{"compound": "Ni(O2)2F2", "space_group": "Pca21", "method": "r2SCAN+rVV10", "ΔE_hull [meV/atom]": 130, "cohesive energy (E_coh) [eV per atom]": 3.47, "volumetric mass density [g/cm3]": 2.99}
{"compound": "K2AgSb", "space_group": "Cmcm", "system": "-1.5% uniaxial deformation along [100]", "method": "r²SCAN", "lowest zone-centre optic mode frequency (negative when imaginary) [cm-1]": 55.55, "mean electronic dielectric constant ε∞": 6.497, "mean long-wavelength refractive index": 2.549}
{"compound": "CaRh2Sn", "space_group": "Fm-3m", "method": "r²SCAN", "vibrational free energy at 50 K [meV/atom]": 28, "vibrational free energy at 100 K [meV/atom]": 25, "vibrational free energy at 200 K [meV/atom]": 5, "vibrational free energy at 298 K [meV/atom]": -26, "vibrational free energy at 600 K [meV/atom]": -165, "vibrational free energy at 1000 K [meV/atom]": -408}
{"compound": "Na5PS", "space_group": "P4/mmm", "method": "SevenNet-l3i5 (machine-learned potential)", "lowest zone-centre optic mode frequency (negative when imaginary) [cm-1]": 81.18}
{"compound": "BaLaNiSbO6", "space_group": "Cm", "system": "at 2 GPa", "method": "r²SCAN", "maximum site-projected spin moment [μ_B]": 1.681}
{"compound": "Pd4Cu", "space_group": "I4/mmm", "method": "r2SCAN with spin–orbit coupling", "Cu orbital moment for magnetization along the c axis [μ_B]": 0.002, "μ_orb of Cu (spins ∥ a) [μ_B]": 0.002}
{"compound": "Sr2RhCu2", "space_group": "Immm", "method": "r²SCAN", "shortest Cu–Cu distance [angstrom]": 2.45, "shortest Rh–Cu distance [angstrom]": 2.61, "shortest Sr–Rh distance [angstrom]": 3.09}
{"compound": "Mn4Pd8MgInBi2", "space_group": "C2/m", "method": "HISS", "magnetization M [Bohr magnetons per atom]": 1.19}
{"compound": "LaRuSi3", "space_group": "Cmmm", "method": "r²SCAN", "calculated electronic band gap [eV]": 0.00, "experiment": "LaRuSi3 (I4mm): band gap 0 eV (a metal, no gap)"}
{"compound": "Ti3Re2OsSi3", "space_group": "Amm2", "method": "r²SCAN", "B0 [GPa]": 237}
{"compound": "mullite-type Al5O6(BO3)", "method": "r²SCAN", "cv at 298 K [kJ/(kg K)]": 0.782}
{"compound": "cubic BaBiO3", "space_group": "Fm-3m", "system": "(111) facet", "method": "r²SCAN", "remark": "perhaps lowered by a distortion", "surface energy γ [J/m^2]": 0.65}
{"compound": "Ba5Mg18Si13", "space_group": "P-62m", "system": "(21-30) facet, BaMg termination above MgSi", "method": "r²SCAN", "work function φ [eV]": 3.00}
{"compound": "Sr2AuGa3", "space_group": "Pmm2", "method": "r²SCAN", "rigidity modulus [GPa]": 28.5, "elastic modulus (E) [GPa]": 71.6, "Poisson ratio (ν)": 0.26, "volumetric mass density [g/cm3]": 6.28, "inverse volume compressibility [GPa]": 46.1, "universal anisotropy index A^U": 0.76}
{"compound": "C10H10ClCrNO3", "space_group": "P-1", "method": "r2SCAN+rVV10", "zz component of the N electric-field-gradient tensor in its principal axis system [×10²¹ V/m²]": 2.28, "EFG asymmetry (N)": 0.37, "N NQCC (absolute value) [MHz]": 1.13, "highest-frequency N NQR line [MHz]": 0.947, "zz component of the Cr electric-field-gradient tensor in its principal axis system [×10²¹ V/m²]": 7.01, "EFG asymmetry (Cr)": 0.11}
{"compound": "NaZnPOS3", "space_group": "P1", "method": "r2SCAN shifted to the HSE06 gap", "n (λ = 589 nm, E at 26° to c)": 1.92, "n(589 nm) at 53° from the b axis": 2.14, "RI at 589 nm (vibration direction 50° from a)": 2.14}
{"compound": "Pd3PtAu4", "space_group": "I4/mmm", "method": "r²SCAN", "formation energy [eV per atom]": -0.05}
{"compound": "Li7NbO6", "space_group": "R3", "system": "(0001) facet", "method": "r²SCAN", "surface energy γ [J/m^2]": 0.63}
{"compound": "LiH2C5O4", "space_group": "P-1", "system": "neutral vacant O site, 2i, frac. coords. 0.3 0.58 0.34, μ_O at the O-rich limit", "method": "r²SCAN", "unrelaxed formation energy E_f [eV]": 5.85, "Δμ_tot [μ_B]": 0.0}
{"compound": "Y3Ru", "space_group": "Pnma", "system": "(001) facet, 2 Y termination above Y", "method": "r²SCAN", "directionally averaged tensile surface stress [N/m]": 1.3}
{"compound": "RbPrSiSe4", "space_group": "P21", "method": "r2SCAN+rVV10", "B0 [GPa]": 24}
{"compound": "SrAg2SiS4", "space_group": "I222", "system": "H interstitial, in the growth regime where the defect forms most readily", "method": "r2SCAN with HSE06 band edges", "formation energy (EF = Eg/2) [eV]": 1.51}
{"compound": "Ni(O2)2(SO4)2", "space_group": "P-1", "method": "r2SCAN+rVV10", "DOS(EF) [per eV per atom]": 0.48}
{"compound": "Ti4Pd3Al2", "space_group": "C2/m", "method": "r²SCAN", "B0 [GPa]": 142}
{"compound": "Na2SrCoO4", "space_group": "I-4", "method": "GGA-PBEsol", "formation energy [eV per atom]": -1.66}
{"compound": "CrFe4Rh", "space_group": "F-43m", "system": "+2.25% biaxial strain parallel to (001), zero out-of-plane strain", "method": "DFT-LDA", "remark": "doubtful", "DOS near EF (about ±0.2 eV) [states/eV per atom]": 0.937, "spin polarisation in the vicinity of the Fermi level [%]": 24.04, "maximum site-projected spin moment [μ_B]": 1.818, "magneto-crystalline anisotropy energy per atom (positive values indicate an easy axis) [meV/atom]": -0.018, "uniaxial magnetocrystalline anisotropy constant Ku (positive for easy axis) [MJ/m³]": -0.257, "element-resolved orbital moment for the most magnetic element [μ_B]": 0.013}
{"compound": "zinc-blende AlAs", "space_group": "F-43m", "system": "interstitial As, in the growth that favours it most", "method": "r2SCAN with HSE06 band edges", "remark": "further charges may be stable", "formation energy (EF = Eg/2) [eV]": 3.59}
{"compound": "LaSiF", "space_group": "Cmcm", "method": "r²SCAN", "rigidity modulus [GPa]": 54.4, "elastic modulus (E) [GPa]": 136, "Poisson ratio (ν)": 0.25, "volumetric mass density [g/cm3]": 5.32, "inverse volume compressibility [GPa]": 91.9, "universal anisotropy index A^U": 0.36}
{"compound": "Gd3NbO4S3", "space_group": "Pna21", "method": "r2SCAN shifted to the HSE06 gap", "direct optical absorption onset E_onset at 1 μm⁻¹ [eV]": 3.54, "calculated excess of the optical onset over the energy gap [eV]": 0.13, "direct optical absorption onset E_onset at 10 μm⁻¹ [eV]": 3.65, "direct absorption coefficient at 589 nm [per μm]": 0.00, "theoretical maximum power conversion efficiency of a 0.5 μm thick solar cell from direct absorption [%]": 1.2}
{"compound": "RuBe2", "space_group": "P63/mmc", "system": "(10-11) facet", "method": "r²SCAN", "surface energy γ [J/m^2]": 2.77}
{"compound": "In2Se3-tet on CdI2", "method": "r2SCAN+rVV10", "binding energy Eb [meV Å⁻²]": 10.3, "vdW gap width [angstrom]": 3.72, "interface dipole Δ [eV]": 0.0378}
{"compound": "Y4Rh7Bi6", "space_group": "Im-3m", "method": "r²SCAN", "reflectance at 450 nm [%]": 48, "reflectance at 550 nm [%]": 50, "reflectance at 633 nm [%]": 51, "reflectance at 650 nm [%]": 52}